At the HSE level, Ba₂AlS₄ (space group P-1, #2) shows a computed minimum direct energy gap of 2.89 eV and a computed band-gap energy (incl. SOC) of 2.89 eV.

At the r²SCAN level, W3Mn8Al (space group P3m1) shows a V/N of 13.2 A^3/atom.

At the r²SCAN level, ZnVO₃ (100) (space group Pnma, #62) (10.2 Å thick film) shows a surface energy per unit area of 0.88 J m-2.

According to vdW-DF-cx, PdGeTe₄ (space group P2/m, #10) has a formation enthalpy of -0.11 eV/atom.

At the r²SCAN level, Cs₂NiPo₂ (100) (space group Immm, #71) (7.9 Å thick film) shows a workfunction of 1.96 eV.

At the r²SCAN level, MnPt (space group P4/mmm, #123) shows a largest sphere-integrated spin magnetisation of 4.04 Bohr magnetons. Measurements on it find an ordered moment of 4.3 μB (for Mn, neutron diffraction).

According to r2SCAN+rVV10, PtAu₂Bi₄ (space group Cmmm, #65) has a perceptual lightness L* of 80, an a* of 0.00, a CIE 1976 b* coordinate of 1 and a CIELAB chroma of 1.

At the r²SCAN level, Mg₅Ga₂ (001) (space group C2/c, #15) (4.5 Å thick film) (remark: doubtful) shows a density of states within about 0.2 eV of the Fermi energy of 0.372 states/eV per atom.

According to HSE, Ba₃Sc₂WO₉ (01-11) (space group P-3m1, #164) (terminated by Sc₂WO₆ over O, from the bulk band edges) has a CBM depth below vacuum of 2.71 eV.

According to r²SCAN, Sc5Bi2Sb2 (space group Cmce) has a magnetic moment at the Bi site of -0.05 Bohr magnetons and a magnetic moment at the Sb site of -0.05 Bohr magnetons.

At the r2SCAN+rVV10 with HSE06 band edges level, cubic ZrO₂(110) with a fcc Cu(110) overlayer (remark: this method failed a lab check: a barrier's change between two metals on one substrate) shows a φBn of 1.21 eV and a φBp of 3.78 eV. As measured, Cu on ZrO2 has a Schottky barrier for electrons of 3.25 eV (ALD film on (100) Si, internal photoemission).

According to HSE06+D3(BJ), C14H8Se2 (space group P21/c) (+1% biaxial strain in the (100) plane) has a V/N of 11.6 A^3/atom. Measurements on unstrained C14H8Se2 (P21/c) find a volume of 12.07 Å³/atom (298 K, diffraction).

At the HSE level, La₃AsO₆ (space group Cmc2₁, #36) shows a clamped-ion dielectric permittivity ε(∞) of 3.78, an optical refractive index of 1.94, a double refraction of 0.043, a sub-bandgap reflectance of 0.103 and a high-frequency polarizability α∞ of 19.5 Å³ per formula unit.

According to AM05, LaAs₂ (space group P2₁/m, #11) (remark: doubtful) has a density of states within about 0.2 eV of the Fermi energy of 0.423 states/eV per atom.

According to LDA, arsenopyrite-type IrN₂ (001) (9.3 Å thick film) has a workfunction of 5.17 eV.

At the r2SCAN+rVV10 level, amorphous Hf64Al18Zr18 oxide (remark: a learned potential made the glass; this method failed its lab check; its conductivities tend to be low) shows an Allen-Feldman thermal conductivity at room temperature of 0.873 W/m-K and a 300 K thermal diffusivity of 0.340 mm²/s.

At the r2SCAN+rVV10 shifted to the HSE06 gap level, Rb4Mg3Cl10 (space group I4/mmm) shows a direct absorption edge (α = 1 μm⁻¹) of 6.40 eV, a computed E_onset − Eg of 0.40 eV, a direct absorption edge (α = 10 μm⁻¹) of 7.49 eV, a direct optical absorption coefficient α at λ = 589 nm of 0.00 per μm and a maximum theoretical PV efficiency for a 0.5-micrometer-thick absorber (direct absorption only) of 0.0 %.

According to r²SCAN, Sr₂Au₄Sn₃Sb (space group P-4m2, #115) has a computed band-gap energy (incl. SOC) of 0.00 eV.

At the r2SCAN+rVV10 level, RbTlTe₅ (space group Cm, #8) shows an electron DOS mass mde of 0.61 m_0, an effective conduction band density of states (300 K) of 1.2e+19 cm⁻³, an energy of the next conduction band above the lowest one of 1.07 eV, a mh of 0.34 m_0, a mdh* of 0.37 m_0 and a NV (300 K) of 5.7e+18 cm⁻³.

At the r2SCAN+U level, CaFe₂Sb₂(PO₄)₆ (10-14) (space group R-3, #148) (terminated by a half layer of O over 2 O and FeSb, from the bulk band edges) shows a CBM depth below vacuum of 4.80 eV.

According to r²SCAN, LaCoIr2Al4 (space group R-3m) has a number of 5d electrons per lanthanum atom in filled states of 2.2, a mean energy of the filled lanthanum 5d states measured from the Fermi level of -1.74 eV, a number of 4f electrons per lanthanum atom in filled states of 0.1, a mean energy of the filled lanthanum 4f states measured from the Fermi level of -1.41 eV, a number of 3d electrons per cobalt atom in filled states of 8.1 and a mean energy of the filled cobalt 3d states measured from the Fermi level of -1.73 eV.

At the r2SCAN+rVV10 level, amorphous Si₀.₇₁B₀.₂₃P₀.₀₆O₁.₉₂ (remark: a learned potential made the glass) shows a dens. of 2.139 g/cm3, a Young's modulus of elasticity of 50.261 GPa, an average cation coordination number of 3.768, a mean nearest-neighbour bond distance of 1.568 Å and a formation energy per atom of -2.831 eV/atom.

At the r2SCAN+rVV10 level, a neutral Tl vacancy in Tl10Hg3Cl16 (space group I4/m) (site 16i at 0.13 0.34 0.41, Tl-rich) shows a defect formation energy without geometry optimisation of 3.10 eV and a total moment difference (final − initial) of 1 Bohr magnetons.

According to HSE06 with spin–orbit coupling, holes in IrPTe (space group Pbca, #61) has a 600 K Seebeck coefficient when doped to 1e+18 carriers per cubic centimeter of 660 μV K⁻¹, a 600 K Seebeck coefficient when doped to 1e+19 carriers per cubic centimeter of 462 μV K⁻¹, a 600 K Seebeck coefficient when doped to 1e+20 carriers per cubic centimeter of 267 μV K⁻¹ and a 600 K Seebeck coefficient when doped to 1e+21 carriers per cubic centimeter of 90 μV K⁻¹.

At the r2SCAN+rVV10 level, orthorhombic Ag₃Sn(100) on a columbite CaNb₂O₆(100) substrate shows a smallest cross-interface atomic separation of 2.36 Å and a dipole-induced potential shift at the interface of 3.22 eV.

According to r²SCAN, Ti₂MnFe (space group P4/mmm, #123) has a main component Vzz of the EFG tensor at Ti of -0.06 ×10²¹ V/m², a (Vxx − Vyy)/Vzz at the Ti site of 0.00, an unsigned quadrupole coupling constant (QCC) of Ti of 0.357 MHz, a highest Ti NQR frequency of 0.076 MHz, a main component Vzz of the EFG tensor at Mn of 0.00 ×10²¹ V/m² and a main component Vzz of the EFG tensor at Fe of 0.04 ×10²¹ V/m².

At the r2SCAN with spin–orbit coupling level, electrons in Ca2GaTaO6 (space group P21/c) shows a peak relaxation-time-normalized power factor at room temperature of 11 ×10¹⁰ W/(m K² s), a peak relaxation-time-normalized power factor at 600 K of 19 ×10¹⁰ W/(m K² s) and a peak relaxation-time-normalized power factor at 900 K of 19 ×10¹⁰ W/(m K² s).

At the HSE06 with spin–orbit coupling level, electron carriers in wurtzite CdSe (space group P6₃mc, #186) shows a 900 K Seebeck coefficient when doped to 1e+18 carriers per cubic centimeter of -366 μV K⁻¹, a 900 K Seebeck coefficient when doped to 1e+19 carriers per cubic centimeter of -182 μV K⁻¹ and a 900 K Seebeck coefficient when doped to 1e+20 carriers per cubic centimeter of -61 μV K⁻¹.

According to GGA-PBEsol, NaAg₆Sn₂ (space group P4/mmm, #123) (remark: without LO-TO splitting) has a highest-frequency Γ mode without LO–TO splitting of 165 cm⁻¹.

At the r²SCAN level, Ti₂Mn₂Rh₂GaAl (space group P-4m2, #115) shows an unsigned quadrupole coupling constant (QCC) of Al of 1.62 MHz and a highest Al NQR frequency of 0.479 MHz.

According to r2SCAN+rVV10, PdIrTe4 (space group P2/m) has an imaginary part of the interband dielectric function at 0.5 eV of 37, an imaginary part of the interband dielectric function at 0.75 eV of 39, an imaginary part of the interband dielectric function at 1 eV of 38, an imaginary part of the interband dielectric function at 1.25 eV of 28, an imaginary part of the interband dielectric function at 1.5 eV of 25 and an imaginary part of the interband dielectric function at 2 eV of 24.

At the r²SCAN level, Ca₃Pd₄Sn₄ (space group Immm, #71) shows an unscreened Drude plasma energy of 4.62 eV, a lowest unscreened intraband plasma energy over electric-field directions of 3.08 eV, a lowest volume plasmon energy Ep of 11.24 eV, a plasmonic figure of merit −ε′/ε″ at 633 nm of 0.79, a solar-weighted absorptance of an optically thick sample of 37 % and a VLT (10 nm film) of 47 %.